DFT results

| Crystal | Symmetry | Case | Theory | Remark | Top optical phonon [cm-1] | measured |
|---|---|---|---|---|---|---|
| ordered Si₀.₂₅Ge₀.₇₅ | R3m, no. 160 | +3% (0001) biaxial strain | GFN1-xTB (tight binding) | without LO-TO splitting | 312 | - |
| IrO₆Sr₃Zn | C2/c, no. 15 | - | DFT-r2SCAN | has imaginary modes; without LO-TO splitting | 657 | - |
| L10 iron platinum | - | at 3 gigapascals | MEAM (force field) | without LO-TO splitting | 231 | - |
| BiSbSeTe2 | C2/m | - | r2SCAN+D3(BJ) | without LO-TO splitting | 171 | - |
| F₆In₂Sc | P1̄, no. 2 | - | DFT-r2SCAN | has imaginary modes; without LO-TO splitting | 575 | - |
| RhNiAl2 | Fm-3m | - | DFT-PBEsol | without LO-TO splitting | 336 | - |
| BaIn₂Pd | Cmcm, no. 63 | - | DFT-PBEsol | without LO-TO splitting | 162 | - |
| monoclinic LiYO2 | P21/c | - | DFT-r2SCAN | without LO-TO splitting | 635 | - |
| Sr3Ga2O6 | I4/mmm | - | MACE-MPA-0 (machine-learned potential) | without LO-TO splitting | 607 | - |
| 2H-silver ferrite | - | - | r2SCAN+U | without LO-TO splitting | 665 | AgFeO2 (3R delafossite, R-3m): highest zone-centre phonon = 645 cm⁻¹ (single crystal, 300 K, Raman spectroscopy) |
| ordered Hg₀.₇₅Zn₀.₂₅Se₀.₂₅Te₀.₇₅ | R3m, no. 160 | - | DFT-PBEsol | without LO-TO splitting | 180 | - |
| ordered Cd₀.₄Hg₀.₆Te | R3m, no. 160 | -1% (0001) biaxial strain | DFT-PBEsol | without LO-TO splitting | 154 | - |
| monocalcium aluminate | P2₁/m, no. 11 | - | r2SCAN+rVV10 | without LO-TO splitting | 767 | - |
| O₁₂Ti₃W₂ | Pbcn, no. 60 | - | DFT-r2SCAN | without LO-TO splitting | 1041 | - |
| FeO₄Y | I4₁/amd, no. 141 | - | r2SCAN+U | without LO-TO splitting | 779 | - |
| FeNi₃Se₄ | P4̄3m, no. 215 | - | DFT-r2SCAN | has imaginary modes; without LO-TO splitting | 292 | - |
| Si3GeC6 | Cm | +0.75% biaxial strain in the (100) plane | PET-MAD-S 1.6 (machine-learned potential) | without LO-TO splitting | 971 | - |
| cubic Cs2NaAlF6 | Fm-3m | -1% biaxial strain in the (001) plane | DFT-r2SCAN | without LO-TO splitting | 533 | - |
| CCaCuN | P4/nmm, no. 129 | - | MACE-MPA-0 (machine-learned potential) | without LO-TO splitting | 1391 | - |
| AgAlSe₃Zn | Cm, no. 8 | - | MACE-MPA-0 (machine-learned potential) | without LO-TO splitting | 365 | - |
| BaTe3 | P-421m | - | r2SCAN+rVV10 | without LO-TO splitting | 166 | - |
| Cs2MgSiS4 | I-42m | - | DFT-PBEsol | without LO-TO splitting | 496 | - |
| ordered Mg₀.₅Cd₀.₅S₀.₅Te₀.₅ | P3m1, no. 156 | - | PET-OMat-S+D3(BJ) (machine-learned potential) | without LO-TO splitting | 352 | - |
| CoFe₄Ga₂ | R3̄m, no. 166 | - | MACE-MPA-0 (machine-learned potential) | without LO-TO splitting | 230 | - |